Computed values

| Formula | Space group | Case | measured | Method | Remark | Result |
|---|---|---|---|---|---|---|
| RbGdW2O8 | C2/c | at T = 300 K | - | r2SCAN | - | median mean free path of heat carriers 18 nm; median group speed of heat-conducting phonon modes 2.2 km/s; median phonon lifetime (heat-carrying modes) 7.9 ps |
| Tl2Cu3RuF12 | C2/m | - | - | r2SCAN shifted to the HSE06 gap | - | calculated offset of the absorption onset above the band gap 0.09 eV; photon energy at which the direct absorption coefficient reaches 10 μm⁻¹ 3.66 eV; direct-transition absorption coefficient α(589 nm) 0.00 per μm; ideal PCE at 0.5 μm absorber thickness (direct transitions only) 8.1 % |
| Ba2RhO5 | Pnma | - | - | r2SCAN | - | atomic volume 15 Å³ per atom |
| NaNd2IrO6 | P21/c | at T = 600 K | - | r2SCAN | - | cubic anharmonicity of the forces at classical thermal amplitudes as a percentage of the harmonic term 24; percent 4-phonon contribution to τ⁻¹ of heat-carrying phonons 10; wave-like tunneling share of κ_L in percent 27 |
| Mg2AuAlTe4 | I-42m | - | - | PET-OMAD-S (machine-learned potential) | - | formation enthalpy -0.5 eV/atom |
| CuAuS | Cmcm | at T = 300 K | - | r2SCAN | - | phonon frequency below which 50% of the heat is carried for a grain size of 100 nm 37 cm^-1; phonon frequency below which 90% of the heat is carried for a grain size of 100 nm 159 cm^-1 |
| LaAu4In3 | P4/mmm | - | - | r2SCAN | - | mass per unit volume 11.15 g/cc; mean nearest-neighbour (NN) spacing 2.822 Å; a 4.832 Å; length of lattice vector c 8.105 Å; d_avg (In site to first-shell neighbours) 2.763 Å |
| K2B2S7 | C2/c | - | - | r2SCAN shifted to the HSE06 gap | - | photon energy at which the direct absorption coefficient reaches 1 μm⁻¹ 3.96 eV; calculated offset of the absorption onset above the band gap 0.23 eV; photon energy at which the direct absorption coefficient reaches 10 μm⁻¹ 4.41 eV; direct-transition absorption coefficient α(589 nm) 0.00 per μm; ideal PCE at 0.5 μm absorber thickness (direct transitions only) 0.1 % |
| KTlLiRhF6 | F-43m | - | - | GW (G₀W₀@PBE) | - | calculated band gap 4.9 eV |
| NaMg2TiF8 | Cmmm | - | - | HSE06 | - | largest unsigned sphere-projected magnetic moment among titanium sites 0.72 μ_B |
| ScSbSe2Te | P1 | neutral v_Sc center (next to 3 Se and 3 Te), cell size N_atoms = 40 | - | HLE16 | doubtful | calculated largest E_g near the Fermi energy 0.559 eV |
| chalcopyrite zinc silicon nitride | - | - | - | PBEsol | - | minimum optical phonon frequency ω_min at the Γ point (imaginary modes negative) 179.0 cm^-1; average ε_∞ 5.226; isotropic average of the lattice thermal conductivity tensor at 300 K 53.86 W/mK; 300 K lattice thermal conductivity (LTC) transverse to the c axis 52.87 W/mK; κ_L along the c axis at 300 K 55.84 W/mK; direction-averaged lattice contribution to the thermal conductivity at 300 K with every element isotopically pure 56.65 W/mK |
| K2CuP (100) surface | Cmcm | - | - | r2SCAN | - | γ_surf 0.3 J/m² |
| SrBiO3 | C2/c | N on O's site, site 8f at 0.18 0.03 0.37, in equilibrium with the phases into which the crystal would decompose | - | r2SCAN with HSE06 band edges | further charges may be stable | defect formation energy of the -1 charge state for E_F at the valence band edge 5.64 eV |
| Ti2V2Ni | I4/mmm | - | - | r2SCAN | - | reflectance at 450 nm 50 %; reflectance at 550 nm 54 %; reflectance at 633 nm 60 %; reflectance at 650 nm 61 % |
| FeAl5 | I4/mcm | - | - | r2SCAN | - | rigidity modulus 53.5 GPa; E-modulus 135 GPa; Poisson coefficient 0.26; mass per unit volume 3.37 g/cc; inverse volume compressibility 95.0 GPa; universal elastic anisotropy index 0.55 |
| LaZrS3 | Cmcm | - | - | r2SCAN | - | NN Zr–S separation 2.53 Å; NN La–S separation 2.92 Å |
| CsNa2SbSeS3 | Cm | - | - | PBEsol | - | formation enthalpy -0.8 eV/atom |
| CaZrO3 | P4/mbm | - | - | r2SCAN | - | density-of-states mass of conduction electrons 1.1 m_0; 300 K effective density of conduction-band states N_C 3e+19 cm^-3; CB1–CB2 separation 0.00 eV; effective mass (holes) 1.3 m_0; hole DOS mass m_dh 3.5 m_0; N_V (300 K) 1.6e+20 cm^-3 |
| double perovskite strontium aluminum tantalate (100) surface | Fm-3m | - | - | r2SCAN | - | γ_surf 1.4 J/m² |
| Y8IrIn2 | C2/m | - | - | r2SCAN | - | ε_2^inter(3 eV) 10; ε_2^inter(5 eV) 5.8 |
| eta-AuSn4 (100) surface | Ccce | 6.6 Å thick layer | - | HSE06 | - | calculated band gap 0.0 eV |
| Al | Fm-3m | - | - | r2SCAN | - | formation enthalpy 0.0 eV/atom |
| PdPt2Cu | P4/mmm | - | - | r2SCAN | - | abs(C_Q) for Cu 3.59 MHz; highest Cu NQR frequency 1.80 MHz |
| Ba4O3 | P-43m | F_O center | - | HSE06 | - | charge-state transition level (+/0) referenced to the VBM 0.44 eV; charge-state transition level (+/0) under the CBM 0.02 eV |
| C15H15NO8 | P-1 | F_O center, 2i, frac. coords. 0.05 0.11 0.1, atomic μ fixed by the host's decomposition phases | - | r2SCAN+rVV10 with HSE06 band edges | - | defect formation energy E^f for a mid-gap Fermi level 1.54 eV |
| Sr6ZnGa3 | P21/m | - | - | r2SCAN | - | plasma energy ħω_p 1.64 eV; RMS Fermi velocity 1.93 ×10⁵ m/s; product of resistivity and mean free path 42.8 ×10⁻¹⁶ Ω m²; minimum plasma frequency 0.85 eV; ω_p,max 2.50 eV; product of resistivity and electron mean free path along the most favourable axis 21.0 ×10⁻¹⁶ Ω m² |
| ScTi2B2N2 | P-3m1 | - | - | r2SCAN | - | mass per unit volume 4.74 g/cc; E_hull (compound itself excluded from the hull) 13 meV/atom; cohesive energy 6.70 eV/atom; total density of states (TDOS) at E_F 0.22 per eV per atom |
| gallium(III) phosphide (GaP) | P42/mnm | - | GaP (F-43m): volume = 20.24 Å³/atom (diffraction) | PET-OMat-S (machine-learned potential) | - | atomic volume 22 Å³ per atom |
| langbeinite-type K2Mg2Be3F12 | - | - | - | r2SCAN | - | NN Be–F separation 1.53 Å; NN Mg–F separation 1.96 Å; NN K–F separation 2.79 Å |
| zinc telluride (ZnTe) | P6422 | p-type conduction | - | HSE06+SOC | - | absolute Seebeck coefficient S(T = 600 K) at doping level N = 1e+18 cm⁻³ 518 μV K⁻¹; absolute Seebeck coefficient S(T = 600 K) at doping level N = 1e+19 cm⁻³ 321 μV K⁻¹; absolute Seebeck coefficient S(T = 600 K) at doping level N = 1e+20 cm⁻³ 141 μV K⁻¹ |
| WCr2 | I4/mmm | - | - | r2SCAN | - | maximum local moment m_max 1.60 μ_B; μ_0M 0.00 T; magnitude of the spin polarisation of the Fermi-level density of states 0.00 %; magnetic energy difference ΔE = E_other − E_FM (lowest-energy other order) -75 meV per magnetic atom |